DFT results

| crystal | space group | case | method | computed bandgap [eV] | expt. |
|---|---|---|---|---|---|
| cubic Ca₃TlN | Pm3̄m | - | r2SCAN | 0.0 | - |
| tetragonal SmAg₂Ge₂ | I4/mmm | -1% biaxial strain in the (001) plane | r2SCAN | 0.0 | - |
| monoclinic Sr₂Zn₂AsP₂ | C2/m | - | HSE06 | 0.6 | - |
| orthorhombic C₄H₁₂CdI₂N₄Se₄ | Fdd2 | - | rVV10 | 1.9 | - |
| Cs2Th2S5 | Cmce | - | r2SCAN+rVV10 | 1.5 | - |
| monoclinic ZrV₂Te₆ | C2/m | - | HSE06 | 0.0 | - |
| monoclinic HfS₃ | P2₁/m | +5.4% shear strain between [100] and [010] | r2SCAN+rVV10 | 1.2 | unstrained HfS3 (monoclinic P2_1/m, P21/m): band gap 2.45 eV (single crystal, UV-VIS absorption) |
| orthorhombic Rb₃VOSe₃ | Pnma | - | r2SCAN+rVV10 | 1.9 | - |
| monoclinic ordered Sn₀.₄Ge₀.₆ | C2/m | - | HSE06 | 0.0 | - |
| trigonal SrPb₂Te₃ | P3̄m1 | - | GW (G₀W₀@r2SCAN) | 1.8 | - |
| triclinic C₁₀H₁₉N₂O₅P | P1̄ | - | r2SCAN+rVV10 | 5.7 | - |
| AcCd2BiO6 | R3 | R3 order with 62% unlike pairs | r2SCAN | 1.0 | - |
| KLi2As | Pmmn | - | HSE06 | 1.4 | - |
| tetragonal Li₃NbO₄ | I4/mmm | - | HSE06 | 2.6 | - |
| tetragonal Sr₅AgZn₄ (1 0 1) surface | P4/mmm | 7.5 Å film | HSE06 | 0.0 | - |
| cubic Re₃Fe₂ | P4₁32 | - | r2SCAN | 0.0 | - |
| tetragonal NbSbTe | P4/nmm | on the lattice of PuSbTe | HSE03 | 0.0 | - |
| orthorhombic Sr₃CaMg₃ | Cmmm | - | r2SCAN | 0.0 | - |
| KCa2Ta3O10 | P4/mmm | - | HSE06 | 3.7 | - |
| In8Ge3 | C2/m | +2.4% biaxial strain in the (001) plane | PBEsol | 0.0 | - |
| tetragonal La₃Ni₂S₇ | I4/mmm | - | r2SCAN | 0.0 | - |
| cubic ScRuNiIn | F4̄3m | - | HSE06 | 0.0 | - |
| trigonal Rb₃Y₂ScSe₂S₄ | P3̄m1 | - | HSE06 | 2.5 | - |
| Zn5S2Te3 | I-4m2 | (100) surface, 8.2 Å film | HSE06 | 2.4 | - |
| cubic MgMo₂O₄ | Fd3̄m | - | HSE06 | 2.6 | - |
| orthorhombic InSb₃S₆ | Cmc2₁ | - | HSE06+D3 | 2.0 | - |
| trigonal AlIr₂Sn₂ | P3̄m1 | - | PBEsol | 0.0 | - |
| monoclinic BaTeO₃ | P2₁/c | - | r2SCAN | 4.3 | band gap 4.2 eV (powder, diffuse reflectance) |
| pirquitasite (Ag₂ZnSnS₄) | I4̄ | - | r2SCAN+rVV10 | 0.9 | - |
| triclinic C₂₀H₁₆Br₂ | P1̄ | +0.8% biaxial strain in the (001) plane | HSE06+D3 | 4.2 | - |
| cubic Mo₃Rh | Pm3̄n | - | PBEsol+DMFT | 0.0 | - |
| trigonal GaAl₂N₃ | P3m1 | -1% uniaxial strain along [0001] | r2SCAN0 | 5.4 | GaAl2N3 (alloy, P63mc): band gap 4.87 eV (film, optical transmittance and reflectance) |